Compound & Symmetry & Case & Functional & Remark & Result & experiment \\
\hline
C$_{4}$H$_{10}$N$_{4}$Se$_{2}$ & #2 & pressure: 4 GPa & r2SCAN+rVV10 & - & electron band mass 2.15 mₑ & - \\
SrPdIn2 & Cmcm & - & r2SCAN meta-GGA & - & C$_{abs}$/V of a small sphere in water (400–700 nm) 19 μm²/μm³; C$_{abs}$/V of a small sphere in water (700–1350 nm) 6.1 μm²/μm³ & - \\
stishovite (silica) & #136 & under uniaxial strain of -2% in the [100] direction & r2SCAN meta-GGA & - & lowest optical phonon frequency at Γ (imaginary shown as negative) 237.6 cm^-1; average lattice thermal conductivity at room temperature 96.64 W/mK; basal-plane (⊥ c) lattice thermal conductivity at room temperature 78.38 W/mK; lattice thermal conductivity parallel to c (300 K) 133.2 W/mK; Tr(κ$_{L}$)/3 at room temperature with zero isotopic mass variance 99.12 W/mK & unstrained SiO2 (P42/mnm): thermal conductivity 80 W/(m K) (single crystal, 295 K, time-domain thermoreflectance) \\
Fe$_{2}$O$_{12}$P$_{3}$V & #15 & - & r2SCAN+U & - & net spin moment 0.00 μ_B/atom & - \\
VO(PO4) & P4/n & - & r2SCAN+rVV10 & - & V root mean square displacement (1D RMSD) at 298 K 0.073 Å; P root mean square displacement (1D RMSD) at 298 K 0.074 Å; O root mean square displacement (1D RMSD) at 298 K 0.097 Å & - \\
AgBi$_{2}$Ca$_{3}$ & #62 & - & r2SCAN+rVV10 & - & E$_{hull}$ 74 meV per atom; crystal binding energy relative to isolated atoms 3.29 eV atom⁻¹; theoretical density 5.96 g/cm3; energy of formation including the spin-orbit interaction -0.784 eV atom⁻¹ & - \\
Cu2CdSiSe4 & I-42m & temperature: 300, bands: hse06, carriers: holes, doping: 19 & r2SCAN's bands fitted to HSE06's (with spin-orbit coupling) & - & electronic band gap used (HSE06 hybrid functional, spin-orbit effects included) 1.45 eV & - \\
amorphous Ag$_{18}$Te$_{82}$ & - & - & r2SCAN+rVV10 & a learned potential made the glass & harmonic c$_{V}$ at 500 K 0.200 kJ/(kg K); harmonic c$_{V}$ at 600 K 0.200 kJ/(kg K) & - \\
NiTi$_{4}$Zn & #123 & - & r2SCAN meta-GGA & - & plasma frequency 3.32 eV; root-mean-square Fermi velocity 3.06 ×10⁵ m/s; interconnect figure of merit ρλ 14.4 ×10⁻¹⁶ Ω m²; plasma frequency along the direction where it is lowest 2.52 eV; maximum plasma energy ħω_p 3.65 eV; ρ × λ (best axis) 11.9 ×10⁻¹⁶ Ω m² & - \\
Fe$_{5}$GaP & #123 & - & r2SCAN meta-GGA & - & largest magnetic moment from the spin density integrated over an atomic sphere 2.61 μB & - \\
AgCaS$_{3}$Sc & #11 & $\mathrm{N_{S}}$ defect, 2e site at (0.57, 0.25, 0.37), most favorable growth conditions for the defect & r2SCAN with HSE06 band edges & - & charge-state 0 formation energy (E$_{F}$ at the VB maximum) 2.93 eV; charge-state -1 formation energy (E$_{F}$ at the VB maximum) 2.95 eV & - \\
Cu$_{6}$Sc$_{5}$Y & #71 & - & r2SCAN meta-GGA & - & bulk modulus B 91 GPa & - \\
Cr$_{2}$Ir$_{3}$Rh$_{3}$ & #47 & - & r2SCAN meta-GGA & - & Cr spin moment magnitude (with SOC) 2.45 μB; Rh spin moment magnitude (with SOC) 0.34 μB; Ir spin moment magnitude (with SOC) 0.36 μB; total spin magnetization with SOC 2.86 μB per formula unit & - \\
GaSe$_{3}$Y$_{4}$ & #65 & - & r2SCAN meta-GGA & - & plasma frequency 3.66 eV; root-mean-square Fermi velocity 5.98 ×10⁵ m/s; interconnect figure of merit ρλ 23.2 ×10⁻¹⁶ Ω m²; plasma frequency along the direction where it is lowest 3.47 eV; maximum plasma energy ħω_p 3.84 eV; ρ × λ (best axis) 21.3 ×10⁻¹⁶ Ω m² & - \\
amorphous 68.1Al$_{2}$O$_{3}$-23GeO$_{2}$-8.8B$_{2}$O$_{3}$ (mol%) & - & - & r2SCAN with HSE06's shift & a learned potential made the glass & computed optical band gap E$_{g}$ from the Tauc plot 4.964 eV; RI at 633 nm 1.705 & - \\
hexagonal V$_{2}$AlC(0001) deposited on hexagonal Cr$_{2}$AlC(0001), lattice match 2 & - & - & r2SCAN+rVV10 & - & work of separation 6.00 J/m2; shortest interfacial contact distance 2.30 Å; work function of the film minus that of the substrate 0.267 eV & - \\
LaMnFeSi2 & I-4m2 & (100) surface, 4.0 Å film & r2SCAN meta-GGA & - & net spin moment 1.20 μ_B/atom & - \\
LiMgAsO4 & Pnma & holes & r2SCAN+SOC & - & maximum power factor divided by relaxation time at room temperature 8.5 ×10¹⁰ W/(m K² s); maximum power factor divided by relaxation time at 600 K 18 ×10¹⁰ W/(m K² s); maximum power factor divided by relaxation time at 900 K 21 ×10¹⁰ W/(m K² s) & - \\
AlCs$_{3}$Te$_{3}$ & #14 & - & r2SCAN+rVV10 & - & valence-band separation E$_{v1}$ − E$_{v2}$ 0.00 eV & - \\
BaGa$_{2}$Se$_{4}$ & #97 & - & r2SCAN+rVV10 and r2SCAN & - & wavenumber of the most intense infrared band 218 cm^-1; highest infrared intensity among the vibrational modes 642 km/mol; infrared intensity sum 1327 km/mol; ω$_{LO}$,max 272 cm^-1 & - \\
CuRbSe$_{2}$Zn & #67 & - & HSE06 hybrid DFT & - & computed E$_{g}$^dir 3.05 eV; computed SOC-corrected band gap 2.95 eV & - \\
Au$_{4}$O$_{4}$Si & #86 & - & r2SCAN's bands fitted to HSE06's (with spin-orbit coupling) & - & electronic band gap used (HSE06 hybrid functional, spin-orbit effects included) 1.67 eV & - \\
ordered Ga$_{0.25}$Al$_{1.75}$O$_{3}$ & #148 & $\mathrm{N_{O}}$ defect, on the 18f position with (x, y, z) = (0.0, 0.16, 0.25) & HSE06 hybrid DFT & - & (3+/2+) CTL above the VBM 0.98 eV; (3+/2+) CTL below the CBM 6.47 eV; (2+/+) CTL above the VBM 1.18 eV; (2+/+) CTL below the CBM 6.27 eV; (+/0) CTL above the VBM 1.40 eV; (+/0) CTL below the CBM 6.05 eV & - \\
K3ScSb2 & Ibam & - & r2SCAN+rVV10 & - & dE_g/dP -39.6 meV/GPa; computed band-gap deformation potential dE_g/d ln V 0.61 eV; computed volume deformation potential of the minimum direct band gap 0.61 eV; bulk modulus 15.5 GPa & - \\